Computed values

[DFT-PBEsol] WB2 (R-3m): density of electronic states g(E) within roughly 0.2 eV on either side of the Fermi level = 0.133 states/eV per atom, polycrystalline shear modulus in the Voigt-Reuss-Hill approximation = 255.3 GPa, Hill-averaged Young's modulus = 606.7 GPa, elastic stiffness constant C11 = 579.3 GPa, elastic stiffness constant C12 = 183.9 GPa, elastic stiffness constant C13 = 123.5 GPa
[r2SCAN+rVV10] Ag1 Ga1 Se4 Si1 (I-4, tetragonal): calculated VBM–CBM gap = 2.04 eV; vs measured: Ag1 Ga1 Se4 Si1 (orthorhombic): band gap = 2.42 eV (100 K)
[SCAN] Au2 Tm1 (I4/mmm, tetragonal): volume = 19.5 Å³/atom; vs measured: volume = 19.69 Å³/atom (diffraction)
[r2SCAN+U+rVV10] Co1 F7 In1 (Pnma, orthorhombic): formation energy per atom = -2.18 eV atom⁻¹